Calculated properties

## La2NiCoO6 (R-3), 600 K
r2SCAN+U results
frequency ω at which the normalized cumulative κL reaches 50%: 83 cm⁻¹
frequency ω at which the normalized cumulative κL reaches 90%: 439 cm⁻¹

## perovskite YScO3(001) covered by tetragonal Zn3P2(100)
r2SCAN+rVV10 results
work of separation per unit area: 1.50 J/m^2
minimum distance across the interface d_min: 1.90 Å
interfacial dipole: 0.88 eV

## Fe5Si3 (Cmmm)
DFT-r2SCAN results
bulk modulus K: 251 GPa
lab value: Fe5Si3 (P63/mcm): bulk modulus = 172 GPa (Synchrotron XRD to 96 GPa)

## La2Mg3Cu2 (C2/m)
DFT-r2SCAN results
reflectivity at 450 nm: 60 %
reflectivity at 550 nm: 65 %
reflectivity at 633 nm: 64 %
reflectivity at 650 nm: 63 %